{"compound": "LiTiF4", "space_group": "I-4m2", "method": "DFT-r2SCAN", "total magnetic moment per atom [μB per atom]": 0.00}
{"compound": "tetragonal BaNi2As2", "space_group": "I4/mmm", "system": "double counting: fixed, kelvin: 600", "method": "PBEsol+DMFT at 600 K with a fixed double counting, paramagnetic", "DMFT spectral gap in the paramagnetic state [eV]": 0.0, "mass renormalisation factor within DMFT": 1.2, "coefficient of the T-linear electronic heat capacity per formula unit in DMFT [mJ/(mol K²)]": 9.8, "largest screened local moment along one axis from paramagnetic DMFT [μB]": 0.1, "largest single-axis instantaneous local moment from dynamical mean-field theory [μB]": 1.00, "experimental value": "BaNi2As2 (I4/mmm): band gap = 0 eV (metallic, no gap)"}